Computed values

* NdSF (space group P4/nmm): r2SCAN meta-GGA V/N 18.0 A^3/atom; vs experimental value: volume 17.88 Å³/atom (diffraction)
* α-Ti (space group No. 194), -3.6% biaxial strain in the (0001) plane: DFT-LDA (remark: without LO-TO splitting) highest phonon wavenumber at q = 0 (without LO–TO splitting) 235 cm⁻¹
* monoclinic LiN4Ti3 (space group No. 12): PBEsol, at 300 K with vibrations mean atomic volume at T = 300 K from the PBEsol functional with lattice vibrations 9.24 A^3/atom
* orthorhombic B4LaRu (space group No. 65): r2SCAN meta-GGA V/N 11.2 A^3/atom
* B2 AlRh, rhodium-site iron, 1 in 16: PW91 DOS near EF (about ±0.4 eV) 0.263 states/eV per atom
* trigonal B2NP (space group No. 156): DFT (PBEsol) V/N 8.7 A^3/atom
* CdTe, at 1 GPa: PBEsol0 calculated bandgap 2.09 eV; vs experimental value: CdTe (F-43m) at ambient pressure: band gap 1.5 eV (bulk)
* tetragonal BeP2Si (space group No. 122): r2SCAN meta-GGA D_calc 2.46 g/cm^3, energy relative to competing phases -124 meV/atom, cohesive energy 4.26 eV per atom
* monoclinic Mo2O11V2 (space group No. 12): r2SCAN meta-GGA optical dielectric constant 6.06
* tetragonal BCa3N3 (space group No. 123), -1.2% biaxial strain in the (001) plane: SevenNet-l3i5 (machine-learned potential) (remark: without LO-TO splitting) highest phonon wavenumber at q = 0 (without LO–TO splitting) 1731 cm⁻¹
* RbKCa2F6 (space group Fm-3m), +3% uniaxial strain along [001]: DFT (PBE) (remark: doubtful) hole effective mass (harmonic mean over directions) 3.884 m_e
* Li3Pb (space group Fm-3m), on the lattice of Li3Ge: DFT (PBEsol) lowest ω_opt(Γ) (< 0 if imaginary) 270.7 cm⁻¹
* tetragonal ordered InAs0.25P0.75 (space group No. 121), gap: G0W0, wavelength: 589, thickness: 500: r2SCAN meta-GGA calculated Kane energy parameter of the lowest vertical band-to-band transition 13.61 eV
* tetragonal ordered Ga0.5In0.5As (space group No. 122): DFT (PBEsol) elastic constant C44 43.23 GPa, Poisson's ratio (Voigt–Reuss–Hill average) 0.273, Vickers hardness HV from an empirical formula 5.010 GPa, longitudinal sound velocity vl (polycrystalline) 4.402 km/s, transverse elastic wave velocity in the polycrystal 2.458 km/s, Debye temperature from elastic constants 277.6 K
* rhombohedral C2HfTa (space group No. 166): DFT (PBEsol) electron-phonon resistivity at 300 K 14.4 uOhm cm
* TiSnC2 (space group P-4m2): PET-MAD-S 1.6 (machine-learned potential) V/N 14.6 A^3/atom
* rhombohedral HgKLaSe3 (space group No. 160): r2SCAN+rVV10 net magnetization 0.00 Bohr magnetons per atom
* rhombohedral ordered InTe0.5Se0.5 (space group No. 160), free-standing 2D crystal, 2 layers: PBE+D3 cleavage energy 0.30 J m-2
* trigonal Eu2I2Mn2S3 (space group No. 164): DFT (PBE) formation energy -1.15 eV per atom
* tetragonal CsLaO4Ti (space group No. 129): r2SCAN meta-GGA V/N 16.5 A^3/atom
* CoB (space group Cmcm): r2SCAN meta-GGA calculated bandgap 0.00 eV; vs experimental value: CoB (Pnma): band gap 0 eV (a metal, no gap)
* orthorhombic F17K5O4V10 (space group No. 35): r2SCAN+U largest atomic magnetic moment 2.25 μB, saturation magnetization 0.00 T, energy advantage of parallel spin alignment over the best alternative arrangement -146 meV per magnetic atom
* monoclinic InSe (space group C2/m), sheet, 4 layers: PBE+D3(BJ) cleavage energy 0.54 J m-2
* trigonal GaN2Ta (space group No. 156): DFT (PBEsol) lowest ω_opt(Γ) (< 0 if imaginary) 98.06 cm⁻¹
* Sr2CoTcO6 (space group P-1): r2SCAN+U formation energy -2.33 eV per atom
* cubic Cl6Cs2PbPd (space group No. 225): r2SCAN+rVV10 D_calc 4.43 g/cm^3, energy relative to competing phases 19 meV/atom, cohesive energy 3.31 eV per atom
* cubic Ga2LiRu (space group No. 225): r2SCAN meta-GGA incompressibility 132 GPa
* rock-salt OSr (space group No. 225): DFT (PBEsol) (remark: without LO-TO splitting) highest phonon wavenumber at q = 0 (without LO–TO splitting) 206 cm⁻¹; vs experimental value: highest zone-centre phonon 224 cm⁻¹
* rhombohedral AlBP2 (space group No. 160): RPBE calculated minimum direct energy gap 1.533 eV
* rhombohedral Ag3AsSe3 (space group No. 161): DFT (PBE) V/N 25.0 A^3/atom; vs experimental value: volume 23.06 Å³/atom (diffraction)
* AuIn2AsTe2 (space group C222): r2SCAN+rVV10 D_calc 6.64 g/cm^3, cohesive energy 3.16 eV per atom
* spinel Al2Se4Zn: HSE06 hybrid DFT formation energy -0.96 eV per atom